## Hg1223 [P4/mmm, No. 123], at 600 kelvin
r²SCAN results
50% quantile of the κL-weighted phonon frequency distribution for a 100 nm grain size: 136 1/cm
90% quantile of the κL-weighted phonon frequency distribution for a 100 nm grain size: 460 1/cm

## SbBO₃ [P2₁/c, No. 14]
r2SCAN+rVV10 results
electron band mass: 0.98 m0

## Ba₇SrTi₈O₂₄ [I4mm, No. 107], Ti 2p core level, reference: titanium, in space group 194
r²SCAN results
binding energy below the valence band edge: 455.50 eV
core-level ΔEb: 1.70 eV
initial-state core-level shift: -0.02 eV
BE shift due to core-hole screening: 1.72 eV

## ordered Si₀.₅Ge₀.₅ [P3̄m1, No. 164]
AM05 results
remark: without LO-TO splitting
ω_max(Γ): 478 1/cm
measured: Si0.5Ge0.5 (diamond-type random alloy, Fd-3m): highest zone-centre phonon 490 cm⁻¹ (film, 300 K, Raman scattering)